DFT results

TiMoTaO₆ [P3̄1c] was studied in TASK, where its calculated electronic band gap equals 0.74 eV.

Within hybrid DFT (HSE06), C₁₂H₁₆F₄O₄ [P1̄] is found to have a calculated electronic band gap of 6.79 eV.

ZnInGeAs₃ [Cm] ((001) in-plane biaxial strain of -3%) was studied in DFT (r2SCAN), where its calculated electronic band gap equals 0.00 eV.

AuAsSe [Cm] was studied in HSE06+D3(BJ), where its calculated electronic band gap equals 0.00 eV.

Within hybrid DFT (HSE06), Mg₂BeCd₃Se₆ [P3m1] is found to have a calculated electronic band gap of 2.01 eV.

Cs₂LaGdS₄ [P3̄m1] was studied in hybrid DFT (HSE06), where its calculated electronic band gap equals 3.19 eV.

Within hybrid DFT (HSE06), SrNiC₂ [Amm2] is found to have a calculated electronic band gap of 0.61 eV.

Within HISS, Mn2Fe3AlS8 [R-3m] (remark: doubtful) is found to have a calculated electronic band gap of 1.43 eV.

FeNi₆Zn [P4/mmm] was studied in WC, where its calculated electronic band gap equals 0.00 eV.

A freestanding sheet of AlAsSiS [P3m1] (2 ML) was studied in HSEsol, where its calculated electronic band gap equals 1.63 eV.

Zn2TeSe [P-4m2] was studied in hybrid DFT (HSE06), where its calculated electronic band gap equals 1.99 eV. In experiments on ZnSe0.5Te0.5 (alloy, F-43m), the band gap is 2.12 eV.

Within r2SCAN+rVV10, RaHfS₃ [Pm3̄m] is found to have a calculated electronic band gap of 1.06 eV.

MgPd₅Au₂ [Pbam] was studied in DFT (r2SCAN), where its calculated electronic band gap equals 0.00 eV.

Within r2SCAN+D3(BJ), SbGaSe₂Te [R3m] is found to have a calculated electronic band gap of 0.21 eV.

Within TPSS, manganese gallium selenide (MnGa₂Se₄) [I4̄] (under uniaxial strain of +0.5% in the [001] direction) is found to have a calculated electronic band gap of 1.10 eV. As measured, unstrained MnGa2Se4 (defective chalcopyrite, I-4) has a band gap of 2.67 eV (single crystal, 0 K, temperature-dependent optical absorption).

PbGa₂UCl₈ [P2/m] was studied in hybrid DFT (HSE06), where its calculated electronic band gap equals 2.59 eV.

Sr₂Bi₂O₇ [Imma] was studied in hybrid DFT (HSE06), where its calculated electronic band gap equals 1.67 eV.

VCo3P3 [Cmc21] (no spin) was studied in r2SCAN+rVV10, where its calculated electronic band gap equals 0.00 eV.

Within HSE06+D3, a sheet of NbS2H [R3m] (4 layers) is found to have a calculated electronic band gap of 2.57 eV.

ordered Sn₀.₅Ge₀.₅O₂ [I4̄m2] ((001) in-plane biaxial strain of -2.4%) was studied in evGW@r2SCAN, where its calculated electronic band gap equals 4.21 eV.

Sr₂YFe₃O₈ [P4/mmm] was studied in DFT (r2SCAN), where its calculated electronic band gap equals 0.74 eV.

W₂NiPt₈ [C2/m] was studied in DFT (r2SCAN), where its calculated electronic band gap equals 0.00 eV.

Ca₆NiBi₂ [P6̄2m] was studied in r2SCAN+rVV10, where its calculated electronic band gap equals 0.10 eV.

Within G₀W₀@r2SCAN, Hg3AsS4Br [P63mc] (on the r2SCAN structure) is found to have a calculated electronic band gap of 2.73 eV. In the lab, it shows a band gap of 2.43 eV (optical absorption).